Simulation summary

When Be₈MgP₆ (P2/c) is calculated with r2SCAN, the volume is 14 Å³ per atom.

When YNaS₂ (P3̄m1) is calculated with WC, the volume is 23 Å³ per atom. Measurements on YNaS2 (R-3m) find a volume of 22.49 Å³/atom (302 K, diffraction).

When Al₄CuRu₃ (Pmmm) is calculated with r2SCAN, the volume is 13 Å³ per atom.

We ran r2SCAN+rVV10 on AlRh₂Fe (P4/mmm) and found that its volume is 13 Å³ per atom.

We ran MS0 on Zn₂CdS₂Se (I4̄m2) (at a pressure of 1 GPa) and found that its volume is 22 Å³ per atom.

We ran r2SCAN0 on Pb2MnO4 (P-421c) and found that its volume is 15 Å³ per atom. In experiments on it, the volume is 14.98 Å³/atom (diffraction).

We ran r2SCAN on Al6SbAs5 (Cm) and found that its volume is 25 Å³ per atom.

When CuCaP (P6₃/mmc) is calculated with r2SCAN, the volume is 18 Å³ per atom.